Q: What does DFT-PBEsol give for InAlN2 [R3m]?
A: The v_t (polycrystal) is 3.706 km s⁻¹ and the Debye temperature (elastic) is 525.4 K.

Task: estimate the PBEsol, for the best-conducting or the mean polarisation result for Ca4Ga3Si5 [Pmm2] (wavelength: 555, thickness: 10) (remark: above a zero of ε1 at 1.68 eV that is too damped to count).
Answer: energy of the first plasmon for the polarisation of highest conductivity or averaged over polarisations 13.77 eV

Task: estimate the DFT-PBEsol result for IrCuAl2 [P4/mmm] (remark: without LO-TO splitting).
Answer: highest Γ-point phonon frequency 398 1/cm

Q: What does r²SCAN+D3(BJ) give for wurtzite beryllium oxide?
A: The theoretical band-gap energy is 8.50 eV.
Experimentally, it has a band gap of 10.6 eV (wurtzite).

Q: What does DFT-PBEsol give for In4As3Sb [P3m1]?
A: The ρ is 5.611 g/cc, the average nearest-neighbour interatomic distance is 2.661 angstrom, the cell parameter a is 4.375 angstrom, the unit-cell parameter c is 14.39 angstrom and the mean In-site bond distance (CN = 4) is 2.687 angstrom.

Q: What does DFT-PBE give for V5Re2B8 [Immm]?
A: The formation energy from the elements is -0.69 eV/atom.

Task: estimate the r²SCAN, for the best-conducting or the mean polarisation result for CsPd2Si2 [I4/mmm] (remark: above a zero of ε1 at 1.85 eV that is too damped to count).
Answer: energy of the first plasmon for the polarisation of highest conductivity or averaged over polarisations 18.07 eV

Task: estimate the PET-MAD-S 1.6 (machine-learned potential) result for a sheet of Pb3GeSSe2Te (-0.75% uniaxial strain along a shortest lattice vector).
Answer: total energy per atom referenced to zero strain 0.247 meV/atom and in-plane uniaxial stress (+ tensile, − compressive) -0.192 N/m

Task: estimate the DFT-r2SCAN result for DyMg5CuAg3 [P4mm].
Answer: ρ 5.76 g/cc, energy relative to competing phases 49 meV/atom and DOS at the Fermi level 0.34 per eV per atom

Task: estimate the r²SCANh result for defect chalcopyrite zinc aluminum selenide.
Answer: theoretical min. direct gap 3.46 eV, ρ 4.28 g/cc and energy relative to competing phases -30 meV/atom
Measurements on it find a band gap of 3.52 eV (13 K, optical energy gap) and a density of 4.37 g/cm³ (direct experimental density, not x-ray).

Q: What does r²SCAN+rVV10 give for SiSe2 [Pna21]?
A: The largest principal effective mass of holes is 2.68 m_0, the splitting between the top two valence bands at the VBM is 0.15 eV, the minimum CB to CB+1 separation ΔE_min around the CBM is 0.00 eV and the minimum energy spacing between the highest and second-highest valence bands near the band edge is 0.09 eV.

Q: What does DFT-r2SCAN give for FeSeS [Pmn21]?
A: The formation energy from the elements is -0.39 eV/atom.

Task: estimate the r²SCAN+U result for LiCrVF6 [P-31c].
Answer: magnetic moment per atom 0.67 Bohr magnetons per atom

Task: estimate the r²SCAN+rVV10 result for NaZn4Sb3 [P-6m2].
Answer: ρ 5.48 g/cc, cohesion energy 2.18 eV/atom and DOS at the Fermi level 0.038 per eV per atom

Task: estimate the DFT-PBE result for PbCaHfSnO6 [F-43m] (remark: doubtful: it includes the strain energy of another functional's geometry).
Answer: formation energy from the elements -2.29 eV/atom

Task: estimate the optB88-vdW result for SnGeSe2S2 [P2/m].
Answer: formation energy from the elements -0.33 eV/atom

Task: estimate the DFT-PBEsol result for LaAl2Ge2 [P-3m1].
Answer: ρ(300 K) 21.7 micro-ohm cm

Task: estimate the DFT-HSE06 result for RbNaH2 [R-3m].
Answer: theoretical min. direct gap 4.22 eV

Task: estimate the r²SCAN+rVV10 result for As2O3 (arsenic trioxide) [Fdd2].
Answer: average volume per atom 16.6 Å³ per atom
Experimentally, As2O3 (P21/c) has a volume of 15.30 Å³/atom (diffraction).

Task: estimate the PET-OMAD-S (machine-learned potential) result for B1 calcium selenide (external pressure of 6 GPa).
Answer: average volume per atom 22.9 Å³ per atom

Q: What does DFT-r2SCAN give for CsAu3S2 [P-3m1]?
A: The theoretical band-gap energy is 2.37 eV.

Task: estimate the DFT-PBE result for Ni3TiS5 [P3m1].
Answer: theoretical band-gap energy 0.00 eV

Q: What does DFT-HSE06 give for Zn2P2O7 [C2/c]?
A: The theoretical min. direct gap is 6.01 eV.

Q: What does DFT-PBEsol give for wurtzite cadmium sulfide [P63mc] (external pressure of 4 GPa)?
A: The average volume per atom is 23.4 Å³ per atom.
As measured, CdS (P63mc) at ambient pressure has a volume of 25.12 Å³/atom (diffraction).